* CuGaGeS$_4$ (#82): hybrid DFT (HSE06) bulk modulus calculated with the HSE06 hybrid functional 46 GPa, modulus of rigidity from HSE06 29 GPa, modulus of elasticity (HSE06) 72 GPa
* magnesium hexafluorostannate (MgSnF$_6$) (#148): hybrid DFT (HSE06) bulk modulus calculated with the HSE06 hybrid functional 16 GPa, modulus of rigidity from HSE06 27 GPa, modulus of elasticity (HSE06) 52 GPa
* NaN3 (C2/m): hybrid DFT (HSE06) bulk modulus calculated with the HSE06 hybrid functional 24 GPa, modulus of rigidity from HSE06 7 GPa, modulus of elasticity (HSE06) 19 GPa; vs expt.: bulk modulus = 17.56 GPa (equation of state)
* PbCdO$_3$ (#148): hybrid DFT (HSE06) bulk modulus calculated with the HSE06 hybrid functional 133 GPa, modulus of rigidity from HSE06 42 GPa, modulus of elasticity (HSE06) 113 GPa